Calculated properties

1. AcH₃Li (Pm3̄m, No. 221): PBEsol, harmonic ω_upper/ω_lower for the first phonon band gap (PBEsol, 1 if none) 2.71, ZPE (PBEsol) 96.4 meV/atom, phonon entropy at 298 K calculated with the PBEsol functional 80.5 J/(mol K), harmonic lattice specific heat at 298 K computed with the PBEsol functional 76.0 J/(mol K)
2. zabuyelite (lithium carbonate) (Li2CO3) (C2/c, No. 15): PBEsol, harmonic ω_upper/ω_lower for the first phonon band gap (PBEsol, 1 if none) 1.12, ZPE (PBEsol) 103.0 meV/atom, phonon entropy at 298 K calculated with the PBEsol functional 86.4 J/(mol K), harmonic lattice specific heat at 298 K computed with the PBEsol functional 93.0 J/(mol K); vs lab value: standard entropy 90.4 J/(mol K) (monoclinic, 298 K), heat capacity 99.12 J/(mol K) (298.15 K, evaluated compilation)
3. Be4Al3B4 (I4/mmm): PBEsol, harmonic ω_upper/ω_lower for the first phonon band gap (PBEsol, 1 if none) 1.23, ZPE (PBEsol) 86.1 meV/atom, phonon entropy at 298 K calculated with the PBEsol functional 129 J/(mol K)
4. rutile NiF2 (P42/mnm): PBEsol, harmonic ω_upper/ω_lower for the first phonon band gap (PBEsol, 1 if none) 1, ZPE (PBEsol) 52.4 meV/atom, phonon entropy at 298 K calculated with the PBEsol functional 66.3 J/(mol K); vs lab value: standard entropy 74 J/(mol K)
5. NbRuSb (F4̄3m, No. 216), element: Sb: PBEsol, harmonic ω_upper/ω_lower for the first phonon band gap (PBEsol, 1 if none) 1, ZPE (PBEsol) 33.9 meV/atom, phonon entropy at 298 K calculated with the PBEsol functional 91.8 J/(mol K), phonon band centre of the Sb sublattice (DFT-PBEsol) 160 cm⁻¹, antimony mean force constant ⟨F⟩ calculated with PBEsol 207 N/m, PBEsol rms displacement of Sb along one axis at 0 K 0.0317 Å
6. F₆PdRb₂ (Fm3̄m, No. 225): PBEsol, harmonic ω_upper/ω_lower for the first phonon band gap (PBEsol, 1 if none) 1.78, ZPE (PBEsol) 43.8 meV/atom, phonon entropy at 298 K calculated with the PBEsol functional 299.7 J/(mol K), harmonic lattice specific heat at 298 K computed with the PBEsol functional 193.5 J/(mol K), octahedral tilt mode frequency (PBEsol, negative if imaginary) 56 cm⁻¹
7. As₂InKMg (I4̄m2, No. 119), element: K: PBEsol, harmonic ω_upper/ω_lower for the first phonon band gap (PBEsol, 1 if none) 1.07, ZPE (PBEsol) 25.4 meV/atom, phonon entropy at 298 K calculated with the PBEsol functional 200.0 J/(mol K), phonon band centre of the K sublattice (DFT-PBEsol) 75 cm⁻¹, potassium mean force constant ⟨F⟩ calculated with PBEsol 14 N/m
8. F₆Li₅Na (P3̄m1, No. 164): PBEsol, harmonic ω_upper/ω_lower for the first phonon band gap (PBEsol, 1 if none) 1, ZPE (PBEsol) 55.1 meV/atom, phonon entropy at 298 K calculated with the PBEsol functional 238 J/(mol K), harmonic lattice specific heat at 298 K computed with the PBEsol functional 251 J/(mol K)
9. C15 MgZn2 (Fd-3m): PBEsol, harmonic ω_upper/ω_lower for the first phonon band gap (PBEsol, 1 if none) 1, ZPE (PBEsol) 28.3 meV/atom, phonon entropy at 298 K calculated with the PBEsol functional 105.6 J/(mol K)
10. LaPt₂Si₂ (P4/nmm, No. 129): PBEsol, harmonic ω_upper/ω_lower for the first phonon band gap (PBEsol, 1 if none) 1.8, ZPE (PBEsol) 33.5 meV/atom, phonon entropy at 298 K calculated with the PBEsol functional 172.0 J/(mol K)
11. Pt₃Sb₄Th₃ (I4̄3d, No. 220): PBEsol, harmonic ω_upper/ω_lower for the first phonon band gap (PBEsol, 1 if none) 1, ZPE (PBEsol) 20.6 meV/atom, phonon entropy at 298 K calculated with the PBEsol functional 424 J/(mol K), harmonic lattice specific heat at 298 K computed with the PBEsol functional 243 J/(mol K)
12. Au₂Pb₅Tb (P4/nmm, No. 129): PBEsol, harmonic ω_upper/ω_lower for the first phonon band gap (PBEsol, 1 if none) 1, ZPE (PBEsol) 11.7 meV/atom, phonon entropy at 298 K calculated with the PBEsol functional 459.2 J/(mol K)
13. anti-K2NiF4-type Br₂K₄O, element: K: PBEsol, harmonic ω_upper/ω_lower for the first phonon band gap (PBEsol, 1 if none) 1.19, ZPE (PBEsol) 21.3 meV/atom, phonon entropy at 298 K calculated with the PBEsol functional 325.5 J/(mol K), harmonic lattice specific heat at 298 K computed with the PBEsol functional 168.0 J/(mol K), phonon band centre of the K sublattice (DFT-PBEsol) 103 cm⁻¹
14. RuRhSb2 (P21/m), element: Sb: PBEsol, harmonic ω_upper/ω_lower for the first phonon band gap (PBEsol, 1 if none) 1, ZPE (PBEsol) 29.5 meV/atom, phonon entropy at 298 K calculated with the PBEsol functional 135.6 J/(mol K), phonon band centre of the Sb sublattice (DFT-PBEsol) 155 cm⁻¹, antimony mean force constant ⟨F⟩ calculated with PBEsol 191 N/m, PBEsol rms displacement of Sb along one axis at 0 K 0.0323 Å
15. Cs₂Pt₃Se₄ (Fmmm, No. 69), element: Cs: PBEsol, harmonic ω_upper/ω_lower for the first phonon band gap (PBEsol, 1 if none) 1.27, ZPE (PBEsol) 22.4 meV/atom, phonon entropy at 298 K calculated with the PBEsol functional 404.1 J/(mol K), phonon band centre of the Cs sublattice (DFT-PBEsol) 49 cm⁻¹, cesium mean force constant ⟨F⟩ calculated with PBEsol 20 N/m
16. W-phase MgYZn₂: PBEsol, harmonic ω_upper/ω_lower for the first phonon band gap (PBEsol, 1 if none) 1.15, ZPE (PBEsol) 28.0 meV/atom, phonon entropy at 298 K calculated with the PBEsol functional 142.8 J/(mol K)
17. As₂Be₂Li (P3̄m1, No. 164): PBEsol, harmonic ω_upper/ω_lower for the first phonon band gap (PBEsol, 1 if none) 1.31, ZPE (PBEsol) 51.9 meV/atom, phonon entropy at 298 K calculated with the PBEsol functional 124.0 J/(mol K)
18. MgPtAl2 (Cmcm), element: Pt: PBEsol, harmonic ω_upper/ω_lower for the first phonon band gap (PBEsol, 1 if none) 1.12, ZPE (PBEsol) 38.3 meV/atom, phonon entropy at 298 K calculated with the PBEsol functional 116.0 J/(mol K), phonon band centre of the Pt sublattice (DFT-PBEsol) 108 cm⁻¹, platinum mean force constant ⟨F⟩ calculated with PBEsol 167 N/m, PBEsol rms displacement of Pt along one axis at 0 K 0.0307 Å
19. KLuO₂ (P6₃/mmc, No. 194), element: Lu: PBEsol, harmonic ω_upper/ω_lower for the first phonon band gap (PBEsol, 1 if none) 1.03, ZPE (PBEsol) 47.9 meV/atom, phonon entropy at 298 K calculated with the PBEsol functional 101.2 J/(mol K), harmonic lattice specific heat at 298 K computed with the PBEsol functional 86.0 J/(mol K), phonon band centre of the Lu sublattice (DFT-PBEsol) 135 cm⁻¹, PBEsol rms displacement of Lu along one axis at 298 K 0.065 Å
20. CaCoCuO₆Sm (R3, No. 146): PBEsol, harmonic ω_upper/ω_lower for the first phonon band gap (PBEsol, 1 if none) 1, ZPE (PBEsol) 56.0 meV/atom, phonon entropy at 298 K calculated with the PBEsol functional 229 J/(mol K)
21. TaTe₄Tl₃ (I4̄3m, No. 217): PBEsol, harmonic ω_upper/ω_lower for the first phonon band gap (PBEsol, 1 if none) 2.12, ZPE (PBEsol) 13.8 meV/atom, phonon entropy at 298 K calculated with the PBEsol functional 473.6 J/(mol K)
22. LiSmS2 (R-3m): PBEsol, harmonic ω_upper/ω_lower for the first phonon band gap (PBEsol, 1 if none) 1, ZPE (PBEsol) 34.3 meV/atom, phonon entropy at 298 K calculated with the PBEsol functional 126.0 J/(mol K)
23. Br₆Cs₂HgPd (I4/mmm, No. 139), element: Cs: PBEsol, harmonic ω_upper/ω_lower for the first phonon band gap (PBEsol, 1 if none) 1.13, ZPE (PBEsol) 15.4 meV/atom, phonon entropy at 298 K calculated with the PBEsol functional 546 J/(mol K), harmonic lattice specific heat at 298 K computed with the PBEsol functional 244 J/(mol K), phonon band centre of the Cs sublattice (DFT-PBEsol) 38 cm⁻¹, PBEsol rms displacement of Cs along one axis at 298 K 0.216 Å
24. magnesium fluoride (MgF₂) (P3̄1m, No. 162): PBEsol, harmonic ω_upper/ω_lower for the first phonon band gap (PBEsol, 1 if none) 1, ZPE (PBEsol) 58.5 meV/atom, phonon entropy at 298 K calculated with the PBEsol functional 57.6 J/(mol K), harmonic lattice specific heat at 298 K computed with the PBEsol functional 61.2 J/(mol K); vs lab value: MgF2 (P42/mnm): heat capacity 60 J/(mol K) (polycrystal, 298 K); MgF2 (sellaite, P42/mnm): standard entropy 57.24 J/(mol K) (298 K)
25. CsCu3Se2 (P-3m1), element: Cu: PBEsol, harmonic ω_upper/ω_lower for the first phonon band gap (PBEsol, 1 if none) 1.05, ZPE (PBEsol) 23.4 meV/atom, phonon entropy at 298 K calculated with the PBEsol functional 267.0 J/(mol K), harmonic lattice specific heat at 298 K computed with the PBEsol functional 143.4 J/(mol K), phonon band centre of the Cu sublattice (DFT-PBEsol) 134 cm⁻¹, PBEsol rms displacement of Cu along one axis at 298 K 0.169 Å
26. H₂NaPd (P4/mmm, No. 123): PBEsol, harmonic ω_upper/ω_lower for the first phonon band gap (PBEsol, 1 if none) 2.23, ZPE (PBEsol) 100.8 meV/atom, phonon entropy at 298 K calculated with the PBEsol functional 77.6 J/(mol K)
27. BCa₂N₅ (R3̄m, No. 166): PBEsol, harmonic ω_upper/ω_lower for the first phonon band gap (PBEsol, 1 if none) 1.31, ZPE (PBEsol) 93.5 meV/atom, phonon entropy at 298 K calculated with the PBEsol functional 166.4 J/(mol K), harmonic lattice specific heat at 298 K computed with the PBEsol functional 138.4 J/(mol K)
28. sodium lanthanum sulfide (NaLaS₂) (P6₃mc, No. 186): PBEsol, harmonic ω_upper/ω_lower for the first phonon band gap (PBEsol, 1 if none) 1.11, ZPE (PBEsol) 29.3 meV/atom, phonon entropy at 298 K calculated with the PBEsol functional 140.0 J/(mol K)
29. Tl2Cu2HfTe4 (P42/mcm), element: Tl: PBEsol, harmonic ω_upper/ω_lower for the first phonon band gap (PBEsol, 1 if none) 1.08, ZPE (PBEsol) 17.4 meV/atom, phonon entropy at 298 K calculated with the PBEsol functional 460.8 J/(mol K), phonon band centre of the Tl sublattice (DFT-PBEsol) 33 cm⁻¹, thallium mean force constant ⟨F⟩ calculated with PBEsol 15 N/m, PBEsol rms displacement of Tl along one axis at 0 K 0.0533 Å
30. SeTaW (P4/nmm, No. 129): PBEsol, harmonic ω_upper/ω_lower for the first phonon band gap (PBEsol, 1 if none) 1, ZPE (PBEsol) 25.4 meV/atom, phonon entropy at 298 K calculated with the PBEsol functional 112.2 J/(mol K), harmonic lattice specific heat at 298 K computed with the PBEsol functional 72.0 J/(mol K)
31. nickel pyrovanadate (Ni₂V₂O₇) (P3̄1m, No. 162): PBEsol, harmonic ω_upper/ω_lower for the first phonon band gap (PBEsol, 1 if none) 1.04, ZPE (PBEsol) 72.6 meV/atom, phonon entropy at 298 K calculated with the PBEsol functional 192 J/(mol K), harmonic lattice specific heat at 298 K computed with the PBEsol functional 202 J/(mol K)
32. Al₃Au₂CuHf₃ (P6̄2m, No. 189), element: Au: PBEsol, harmonic ω_upper/ω_lower for the first phonon band gap (PBEsol, 1 if none) 1.23, ZPE (PBEsol) 30.7 meV/atom, phonon entropy at 298 K calculated with the PBEsol functional 314.1 J/(mol K), phonon band centre of the Au sublattice (DFT-PBEsol) 106 cm⁻¹, gold mean force constant ⟨F⟩ calculated with PBEsol 147 N/m, PBEsol rms displacement of Au along one axis at 0 K 0.030 Å